Formula	Symmetry	Functional	Result	observed
SrBiIn₂O₆	#146	r2SCAN	C11 226 GPa; C12 124 GPa; C13 81.1 GPa; C33 155 GPa; C44 48.8 GPa; C14 4.0 GPa	-
Heusler LuCu₂In	-	r2SCAN+rVV10	net magnetic moment μ 0.00 μB/atom	-
BaAg₂InSe₄	#121	r2SCAN	density of states within about 0.2 eV of the Fermi energy 0.333 states/eV per atom	-
Co2NiGa4	I4/mmm	r2SCAN	4p orbital population per Ga atom (occupied states) 2.3; barycentre of the filled part of the Ga 4p band referenced to the Fermi energy -4.46 eV	-
La₃SbSe₂	#71	r2SCAN+rVV10	heat of formation -2.02 eV per atom	-
rocksalt SnTe	#225	HSE06	theoretical minimum vertical gap between the valence and conduction bands 0.17 eV; theoretical fundamental gap including spin–orbit effects 0.07 eV; theoretical spin-orbit-corrected direct band-gap energy 0.07 eV	band gap 0.2 eV, band gap 0.3 eV (NaCl type)
R-3c Ba3W2O9(11-20) on P42/mnm GeO2(100)	-	r2SCAN+rVV10 with HSE06 band edges	barrier height for holes going from Ba₃W₂O₉ to GeO₂ 3.12 eV; barrier height for electrons going from GeO₂ to Ba₃W₂O₉ 4.30 eV	-
Sc₂Co₃Pt	#166	r2SCAN	reflectance (λ = 450 nm) 54 %; reflectance (λ = 550 nm) 59 %; reflectance (λ = 633 nm) 63 %; reflectance (λ = 650 nm) 63 %	-